Computed values

orthorhombic Ag4 Mg1 Ti1 [Cmmm] / PBEsol / average volume per atom 16.7 Å³ per atom
monoclinic Mo1 Re1 S9 Te1 W3 [Cm] / r2SCAN+D3(BJ) / average volume per atom 18.9 Å³ per atom
monoclinic C5H8N2O4S [P2_1/c] / r2SCAN+rVV10 / average volume per atom 9.2 Å³ per atom; vs measured: volume 9.71 Å³/atom (120 K, diffraction)
Pd4TlSb12 [Im-3] / r²SCAN / average volume per atom 25.7 Å³ per atom
LiBiSnTe3 [P3m1] / r2SCAN+rVV10 / average volume per atom 30.3 Å³ per atom
rhombohedral Ni3 Sr1 [R-3m] / r²SCAN / average volume per atom 18.0 Å³ per atom
C4H14O8P2Zn [C2/c] / r2SCAN+rVV10 / average volume per atom 9.4 Å³ per atom; vs measured: volume 9.91 Å³/atom (150 K, diffraction)
Ca2Nb2SnGe [Cmcm], +1% uniaxial strain along [010] / HSE06 / average volume per atom 23.7 Å³ per atom
orthorhombic K2 Li2 Te4 Ti1 [C222] / PBEsol / average volume per atom 31.7 Å³ per atom
Ru2PtAl3 [Cmmm] / r²SCAN / average volume per atom 13.5 Å³ per atom
tetragonal Ag2 Hg1 Se4 Sn1 [I-42m] / rev-vdW-DF2 / average volume per atom 29.1 Å³ per atom; vs measured: Ag2 Hg1 Se4 Sn1 (Pmn21): volume 27.13 Å³/atom (diffraction)
tetragonal Al8 Cu1 Sc2 [P4/mmm] / r²SCAN / average volume per atom 16.7 Å³ per atom
orthorhombic ordered Rb0.25K0.5Li0.25Cl [Cmcm] / r2SCAN+rVV10 / average volume per atom 29.1 Å³ per atom
tetragonal Co3 Mo1 Ru3 Ti1 [P4mm] / PBEsol / average volume per atom 12.5 Å³ per atom
triclinic C18H10Cl2O2S2 [P-1], at 4 GPa / rVV10 (remark: doubtful: the cell isn't fully relaxed) / average volume per atom 9.4 Å³ per atom; vs measured: C18H10Cl2O2S2 (P-1) at ambient pressure: volume 11.20 Å³/atom (130 K, diffraction)
tetragonal ordered CdS0.5Se0.5 [I4_1/amd], +1.5% biaxial strain parallel to (001) / LDA / average volume per atom 20.9 Å³ per atom
antiperovskite Mg3NAs [Pm-3m], at 10 GPa / PBEsol / average volume per atom 13.6 Å³ per atom
C20H24N4O6 [P-1] / r2SCAN+rVV10 / average volume per atom 8.9 Å³ per atom
ZnAlBS4 [I-4] / LDA / average volume per atom 17.8 Å³ per atom
double perovskite Sr2InTaO6 / HSE06 / average volume per atom 13.4 Å³ per atom; vs measured: volume 13.35 Å³/atom (diffraction)
Al2O3 [R3m] / LDA / average volume per atom 8.8 Å³ per atom; vs measured: Al2O3 (R-3c): volume 8.48 Å³/atom (diffraction)
hexagonal Ag2 Na3 Pt1 Sn3 [P-62m] / r²SCAN / average volume per atom 22.6 Å³ per atom
A15 W / r2SCAN+SOC / average volume per atom 16.2 Å³ per atom; vs measured: volume 16.42 Å³/atom (diffraction)
tetragonal B2 C2 Dy1 [P4/mbm] / r²SCAN / average volume per atom 10.1 Å³ per atom; vs measured: volume 10.16 Å³/atom (diffraction)